Computed values

formula & space group & case & expt. & method & remark & result \\
\hline
stibiotantalite (TaSbO$_4$) & - & - & - & DFT (r2SCAN) & - & spontaneous polarisation 27.9 μC/cm²; switching barrier upper bound 1.2 meV/atom; polar well depth upper bound 1.2 meV/atom; ideal switching field upper bound 0.8 MV/cm; non-polar reference's energy above the crystal 1.2 meV/atom \\
Tm$_{10}$S$_{19}$ & P4$_2$/n, tetragonal & - & - & DFT (r2SCAN) & - & shear modulus 54.2 GPa; Young's modulus 136 GPa; Poisson ratio 0.26; density 6.75 g/cm³; hydrostatic bulk modulus 94.6 GPa; universal anisotropy index 0.16 \\
ThGeTe & I4/mmm, tetragonal & - & - & r2SCAN+rVV10 & - & shear modulus 48 GPa; Young's modulus 121 GPa \\
Ba3Sc2WO9 & P-3m1 & (10-11) surface, ending in half a plane of BaO over ScO2, from the bulk band edges & - & DFT (r2SCAN) & - & surface electron affinity 2.05 eV \\
AuNb(PO$_4$)$_2$ & C2/m, monoclinic & conduction-band electrons & - & HSE06 + SOC & - & Seebeck coefficient at 300 K (doping 1e+18 per cm³) -571 μV/K; Seebeck coefficient at 300 K (doping 1e+19 per cm³) -373 μV/K; Seebeck coefficient at 300 K (doping 1e+20 per cm³) -181 μV/K; Seebeck coefficient at 300 K (doping 1e+21 per cm³) -79 μV/K \\
Sc2Se3 & Pnma & - & - & TASK & - & hole mass (harmonic mean over directions) 0.549 m_e \\
V$_{10}$Ga$_6$C & P$\bar{3}$1m, trigonal & - & - & DFT (r2SCAN) & - & energy of formation -0.35 eV per atom \\
Au$_{10}$Al$_2$Bi & Fmmm, orthorhombic & - & - & DFT (r2SCAN) & - & mean interband ε2 from 800 to 2500 nm 58 \\
YAu5 & Cm & - & - & DFT (r2SCAN) & - & mean Bader charge (Y) 1.90 e; mean Bader charge (Au) -0.38 e \\
Sr$_2$P & R$\bar{3}$m, rhombohedral & - & - & r2SCAN+rVV10 & - & unscreened plasma energy of free electrons 1.58 eV; least unscreened plasma energy over polarisations 1.34 eV; lowest plasmon 9.89 eV; sunlight absorbed by an opaque piece 76 %; daylight through a 10 nm film 59 %; width of hyperbolic range 0.00 eV \\
K$_2$NaVOF$_5$ & I4mm, tetragonal & - & - & r2SCAN+U & - & energy above hull 0.0 meV/atom; density 3.11 g/cm³ \\
LaMn$_2$PN & Cmcm, orthorhombic & - & - & DFT (r2SCAN) & - & mean Bader basin volume (La) 19.3 Å³; mean Bader basin volume (Mn) 12.0 Å³; mean Bader basin volume (P) 21.1 Å³; mean Bader basin volume (N) 13.4 Å³ \\
SnGe$_2$S$_3$ & P2$_1$/m, monoclinic & lattice fixed to that of SnGe$_2$Se$_3$ & - & hybrid DFT (HSE06) & - & computed smallest direct gap 1.001 eV \\
Cs$_5$AgF$_6$ & C2/m, monoclinic & - & - & r2SCAN + SOC & - & valence spin splitting 0.00 meV; valence spin splitting coefficient α 0.00 eV Å; conduction spin splitting 0.00 meV; conduction spin splitting coefficient α 0.00 eV Å \\
Li$_2$ZnRhF$_8$ & Cmmm, orthorhombic & - & - & DFT (r2SCAN) & - & field gradient Vzz (Li) 0.073 ×10²¹ V/m²; field gradient's asymmetry (Li) 0.26; quadrupole coupling size (Li) 0.071 MHz; highest NQR line (Li) 0.036 MHz; field gradient Vzz (Zn) -10.4 ×10²¹ V/m²; field gradient's asymmetry (Zn) 0.49 \\
zinc-blende cadmium selenide & - & - & - & HSE06 + SOC & - & undoped conductivity over relaxation time (900 K) 0.00093 ×10¹⁸ per Ω m s \\
Li$_3$Zn$_2$Be$_8$B$_3$O$_{16}$(110) surface & Pc, monoclinic & - & - & DFT (r2SCAN) & - & surface energy 1.11 J/m² \\
V5Rh6Si & Immm & - & - & DFT (r2SCAN) & - & states at the Fermi level 0.36 per eV per atom \\
Ge$_{31}$As$_{22}$Se$_{21}$S$_{26}$ glass & - & - & - & r2SCAN+rVV10 & a learned potential made the glass & electronic dielectric constant 8.54; static dielectric constant 12.8 \\
LaAuOTe & Cmme, orthorhombic & - & - & DFT (r2SCAN) & - & mean Bader basin volume (La) 20.3 Å³; mean Bader basin volume (Au) 24.0 Å³; mean Bader basin volume (O) 13.8 Å³; mean Bader basin volume (Te) 34.7 Å³ \\
NiPt$_4$(121) surface & I4/m, tetragonal & - & - & DFT (r2SCAN) & - & work function 5.46 eV \\
Pd$_5$Sn$_7$ & I4mm, tetragonal & -4.5% uniaxial deformation along [100] & - & DFT-PBEsol & - & volume 20.4 Å³ per atom \\
NiAu2F8 & P21/c & - & - & r2SCAN+U & - & mean phonon frequency (Ni) 223 cm-1; mean phonon frequency (Au) 148 cm-1; mean phonon frequency (F) 325 cm-1 \\
Ca$_5$Ga$_6$ & Cmmm, orthorhombic & - & - & DFT (r2SCAN) & - & colour CIELAB (L*) 76; colour CIELAB (a*) 2; colour CIELAB (b*) 6; colour CIELAB (C*) 7 \\
SrV$_2$F$_6$ & P$\bar{3}$1m, trigonal & - & - & r2SCAN+U & - & nearest neighbours (V–F) 2.09 Å; nearest neighbours (Sr–F) 2.43 Å \\
Bi2O2S & I4/mmm & - & - & r2SCAN shifted to the HSE06 gap & - & computed onset above band gap 0.93 eV; onset of direct absorption at 10 per μm 2.68 eV; direct absorption at 589 nm 0.00 per μm; efficiency of an ideal solar cell 0.5 μm thick by direct absorption 7.3 % \\
YZnAsO & P4/nmm, tetragonal & - & band gap 1.9 eV (optical) & hybrid DFT (HSE06) & - & computed band gap 1.81 eV \\
Ti$_5$VNiPd & Pmm2, orthorhombic & (100) biaxial strain, ε = +4.5% & - & DFT-PBEsol & without LO-TO splitting & top optical phonon 322 cm⁻¹ \\
TiZr$_3$S$_6$Se$_2$ & R$\bar{3}$m, rhombohedral & - & - & vdW-DF2 & doubtful: the gap is so narrow that the bands may be crossed or inverted & computed smallest direct gap 0.080 eV \\
Ho$_2$Ir$_2$Si & C2/c, monoclinic & - & - & r2SCAN with the coupling to phonons & - & Sommerfeld coefficient γ in r2SCAN 14.11 mJ/(mol K²) \\
Ti$_3$AlC$_4$ & Pm$\bar{3}$m, cubic & dilute limit of P doping & - & DFT (r2SCAN) & it replaces C; with a chemical potential of 0.0 eV for the replaced atom & heat of solution from its element -0.12 eV \\
germanium & - & - & - & r2SCAN + SOC & The undoped crystal's own electrons and holes change the coefficient by 10 μV/K or more up to 10¹⁹ per cm³ at 600 K and up to 10¹⁹ at 900 K, and the second set's often at heavier doping and lower temperature too. Those values, of which some even have their sign reversed, hang on the gap, and on giving electrons and holes the same relaxation time. r2SCAN usually makes a gap too narrow. HSE06 gives these bands a gap of 0.69 eV & undoped conductivity over relaxation time (300 K) 0.0045 ×10¹⁸ per Ω m s; undoped conductivity over relaxation time (600 K) 0.30 ×10¹⁸ per Ω m s; undoped conductivity over relaxation time (900 K) 1.7 ×10¹⁸ per Ω m s \\